First-principles data

With HSE06+D3, we obtain for Hf2TiSSe5 (P3m1, no. 156) (biaxially strained by +0.5% in the (0001) plane) a theoretical lowest direct band-gap energy E_dir of 0.858 eV, an elastic strain energy of 0.584 meV/atom and an avg. in-plane stress (+ = tension) of 0.796 GPa.
With r2SCAN, we obtain for CoRu2S4 (R3m, no. 160) a density ρ of 5.66 g/cm^3, a decomposition energy ΔEd (compound minus competing phases) of 115 meV/atom, a cohesive energy (E_coh) of 4.65 eV/atom and a N(EF) of 0.13 per eV per atom.
With r2SCAN+rVV10 shifted to the HSE06 gap, we obtain for GaSnO2Cl (P21/m) a static refractive index n(0) of 1.90, an optical dielectric constant of 3.62, a real part of the complex refractive index at 589 nm of 1.96, a long-wavelength birefringence of 0.010, a birefringence (λ = 589 nm) of 0.022 and an Abbe value of 23.
With r2SCAN+rVV10, we obtain for Sr3AlP3 (Pnma, no. 62) (300 K) a phononic part of the thermal conductivity of 2.7 W/(m K), a κ_lat without phonon-isotope scattering of 2.7 W/(m K), a polycrystalline lattice thermal conductivity (100 nm grain size) of 1.9 W/(m K), a phonon thermal diffusivity Dph of 1.8 mm²/s, an isochoric heat capacity per unit volume of 1.47 MJ/(m³ K) and an anharmonic phonon linewidth as a percentage of phonon frequency (weighted by heat capacity) of 1.6.
Calculations on CsSc(SeO3)2 (Pnma, no. 62) with HSE06 yield a theoretical direct gap Eg^dir of 5.88 eV and a theoretical E_gap with SO coupling of 5.83 eV. As measured, CsSc(SeO3)2 (Pnma) has an optical gap of 5.2 eV (298 K, UV-vis diffuse reflectance).
Calculations on InGa3Al4As8 (R3m, no. 160) with MACE-MPA-0 (machine-learned potential) (remark: without LO-TO splitting) yield a highest optical phonon frequency at Γ of 345 cm^-1.
Calculations on the (11-20) facet of TaW2MoN4 (P-6m2, no. 187) (d_slab = 5.7 Å) with HSE06 yield a theoretical energy gap of 0.00 eV.
Calculations on LiAg2US4 (P2/m, no. 10) with HSE06 yield a theoretical direct gap Eg^dir of 1.13 eV.
With r2SCAN, we obtain for FePt2Ag (R-3m, no. 166) a 400–700 nm absorption cross section per volume of a sphere in water in the small-particle limit of 18 μm²/μm³ and a 700–1350 nm absorption cross section per volume of a sphere in water in the small-particle limit of 4.1 μm²/μm³.
With PET-OMAD-S (machine-learned potential), we obtain for In5SbAlN7 (R3m, no. 160) a lowest zone-centre optic mode frequency (negative when imaginary) of -68.91 cm^-1.
Calculations on La2Pt4CuZn3 (P-4m2) with r2SCAN yield a density of states at the Fermi level of 0.41 per eV per atom.
With r2SCAN, we obtain for AgGa2Al (P3m1, no. 156) a ΔEf of 0.10 eV/atom.